epsilon-ZrH2: theory against experiment

Lattice constant a: lab: 3.52 Å (tetragonal); 3.506 Å (diffraction); 3.519 Å (tetragonal, 298 K, body-centred tetragonal cell); 3.527 Å (body-centred tetragonal, X-ray diffraction) | calculated: DFT (PBE) 3.534 Å; r2SCAN meta-GGA 3.522 Å; DFT (PBEsol) 3.516 Å
Bulk modulus: lab: 125 GPa; 119 GPa (body-centred tetragonal, powder, synchrotron X-ray diffraction in diamond anvil cell) | calculated: SevenNet-l3i5 (machine-learned potential) 140 GPa; DFT (PBEsol) 141.3 GPa; PET-OMAD-S (machine-learned potential) 127.8 GPa; r2SCAN meta-GGA 138 GPa; DFT (PBE) 132.5 GPa; DFT-LDA 147 GPa; PET-OMat-S (machine-learned potential) 131.5 GPa
Entropy at 300 K: lab: 35 J/(mol K) (standard entropy, single crystal, 298 K); 35.02 J/(mol K) (standard entropy, 298 K) | calculated: r2SCAN meta-GGA 33.72 J/(K mol ZrH2); DFT (PBEsol) 33.84 J/(K mol ZrH2); DFT (PBE) 34.77 J/(K mol ZrH2); PET-OMAD-S (machine-learned potential) 35.16 J/(K mol ZrH2)
Thermal expansion at 300 K: lab: 9.3 10⁻⁶/K (polycrystal, 297 to 573 K, X-ray diffraction) | calculated: DFT (PBEsol) 5.323 10⁻⁶/K; DFT (PBE) 5.853 10⁻⁶/K; PET-OMAD-S (machine-learned potential) 11.16 10⁻⁶/K; PBEsol, quasi-harmonic to first order 6.2 10⁻⁶/K; r2SCAN meta-GGA 5.626 10⁻⁶/K; PBEsol, fully quasi-harmonic 6.3 10⁻⁶/K
Volume: lab: 9.25 Å³/atom (diffraction) | calculated: r2SCAN meta-GGA 9.154 Å³/atom; PET-OMAD-S (machine-learned potential) 8.929 Å³/atom; LAK 9.457 Å³/atom; PET-OMat-S (machine-learned potential) 9.153 Å³/atom; DFT (PBE) 9.193 Å³/atom; optB88-vdW 9.227 Å³/atom; PW91 9.22 Å³/atom; OFR2 8.998 Å³/atom; r2SCAN+rVV10 9.09 Å³/atom; DFT (PBEsol) 8.928 Å³/atom; DFT-LDA 8.774 Å³/atom; SevenNet-l3i5 (machine-learned potential) 9.297 Å³/atom
Density: lab: 5.6 g/cm³ (298 K); 5.61 g/cm³ (fct); 5.74 g/cm³ | calculated: DFT (PBEsol) 5.781 g/cm³; r2SCAN+rVV10 5.67 g/cm³; r2SCAN meta-GGA 5.64 g/cm³; DFT (PBE) 5.615 g/cm³
Lattice constant c: lab: 4.449 Å (body-centred tetragonal, powder, X-ray diffraction); 4.476 Å (body-centred tetragonal, X-ray diffraction); 4.45 Å (tetragonal); 4.46 Å (diffraction) | calculated: DFT (PBEsol) 4.332 Å; DFT (PBE) 4.408 Å; r2SCAN meta-GGA 4.42 Å
Formation energy: lab: -40.4 kcal/mol, or -0.584 eV/atom (formation enthalpy, single crystal, 298.15 K) | calculated: r2SCAN+rVV10 -0.657 eV/atom; the RPA on formation and cohesion (on PBE's orbitals) -0.57 eV/atom; PET-OMat-S (machine-learned potential) -0.597 eV/atom; DFT (PBEsol) -0.674 eV/atom; r2SCAN meta-GGA -0.633 eV/atom; DFT (PBE) -0.576 eV/atom
Cohesive energy: lab: 4.19 eV per atom | calculated: DFT (PBE) 4.15 eV/atom; r2SCAN meta-GGA 4.09 eV/atom; r2SCAN+rVV10 4.21 eV/atom; the RPA on formation and cohesion (on PBE's orbitals) 4.09 eV/atom
Heat capacity at 300 K: lab: 31 J/(mol K) (heat capacity, single crystal, 298 K); 30.69 J/(mol K) (heat capacity, 295.39 K) | calculated: DFT (PBE) 30.48 J/(K mol ZrH2); PBEsol, quasi-harmonic to first order, at constant pressure 30.6 J/(K mol ZrH2); DFT (PBEsol) 29.67 J/(K mol ZrH2); r2SCAN meta-GGA 30 J/(K mol ZrH2); PET-OMAD-S (machine-learned potential) 30.9 J/(K mol ZrH2)